Calculated properties

r²SCAN+rVV10 gives trigonal Lu2SbI2 in #164 a theoretical Eg of 0.00 eV.
DFT (r2SCAN) gives tetragonal lithium cadmium arsenide (Li6Cd3As4) in #111 a theoretical Eg of 0.80 eV.
r²SCAN+rVV10 gives tetragonal potassium aluminum hydride (KAlH4) in #88 a theoretical Eg of 5.06 eV.
DFT (PBEsol) predicts that a (11-20)-oriented film of ordered Sc0.5Al0.5N (about 8 Å thick ({110} on the underlying cubic axes), with In for the outermost Al) has a theoretical Eg of 0.24 eV.
DFT (PBE) predicts that tetragonal barium hafnium niobium oxide (Ba3HfNb2O9) in #123 has a theoretical Eg of 0.00 eV.
DFT (r2SCAN) predicts that hexagonal PdPb intermetallic in #194 has a theoretical Eg of 0.00 eV.
r²SCAN0 gives tetragonal ordered Hf0.25Zr0.5Ti0.25O2 in #111 (at 7.5 GPa) a theoretical Eg of 6.23 eV.
DD-r²SCANH gives triclinic NaSi3BO8 in #2 a theoretical Eg of 9.78 eV.
DFT (r2SCAN) gives cubic titanium copper germanide (Ti6CuGe) in #200 a theoretical Eg of 0.00 eV.
hybrid DFT (HSE06) gives tetragonal lithium barium tungsten oxide (Li6Ba10W5O28) in #82 a theoretical Eg of 4.25 eV.
DFT (r2SCAN) gives orthorhombic La2O2S in #38 a theoretical Eg of 3.23 eV.
WC gives AlAgCu2 in P-3m1 (on the lattice of NiAgCu2) a theoretical Eg of 0.00 eV.
hybrid DFT (HSE06) gives Ca2SbTeI5 in C2/m a theoretical Eg of 1.88 eV.
hybrid DFT (HSE06) gives rhombohedral bismuth iron aluminum oxide (BiFe2AlO6) in #146 a theoretical Eg of 2.61 eV.
hybrid DFT (HSE06) predicts that orthorhombic Si2(CN2)N2 in #41 has a theoretical Eg of 5.79 eV.
HSE03 predicts that graphite (C) in #194 (-1% biaxial strain in the (0001) plane) has a theoretical Eg of 0.00 eV. When unstrained C (graphite, P63/mmc) is measured, the band gap is 0.0 eV (0 K).
DD-r²SCANH with spin-orbit coupling gives monoclinic magnesium indium selenide (Mg2In2Se5) in #5 a theoretical Eg of 2.78 eV.
hybrid DFT (HSE06) gives monoclinic K3SrMgSbO6 in #5 a theoretical Eg of 4.42 eV.
GW (G₀W₀@PBE) gives trigonal ZnSiN2 in #156 a theoretical Eg of 1.96 eV.
WC predicts that 2H-GaP has a theoretical Eg of 1.28 eV. When GaP (P63mc) is measured, the band gap is 2.19 eV (nanostructure, film, 10 K, photoluminescence excitation).
DFT (PBE) gives tetragonal cesium yttrium titanium oxide (CsYTi2O6) in #123 (remark: doubtful) a theoretical Eg of 1.48 eV.
hybrid DFT (HSE06) predicts that alpha-K2Te2 has a theoretical Eg of 0.96 eV.
revPBE gives hexagonal FeRh2Ni intermetallic in #187 (remark: doubtful) a theoretical Eg of 0.00 eV.
DFT (PBE) gives a two-dimensional crystal of Ga2Se2Te (on the lattice of Sb2Se2Te) a theoretical Eg of 0.00 eV.
hybrid DFT (HSE06) gives Dion–Jacobson RbLaNb2O7 in #123 a theoretical Eg of 3.08 eV.
PBE0@PBE gives alpha-AlF3 in R-3c a theoretical Eg of 11.06 eV. When it is measured, the band gap is 11.0 eV (approximate value).
PBE+D3(BJ) gives Ge6SiC3 in Cm a theoretical Eg of 0.00 eV.
vdW-DF-cx predicts that TaNbAl6 in Cmmm has a theoretical Eg of 0.00 eV.
HSE06@PBE gives rhombohedral aluminum hydride (AlH3) in #167 a theoretical Eg of 3.63 eV. When AlH3 (R-3c) is measured, the optical gap is 3.72 eV (powder, UV-vis diffuse reflectance absorption edge).
DFT (r2SCAN) gives hexagonal YAg5 intermetallic in #191 a theoretical Eg of 0.00 eV.
r²SCAN+D3 gives monoclinic Cu2SiSe3 in #9 a theoretical Eg of 0.77 eV.
DFT (PBE) predicts that AlBNAs in P3m1 has a theoretical Eg of 0.38 eV.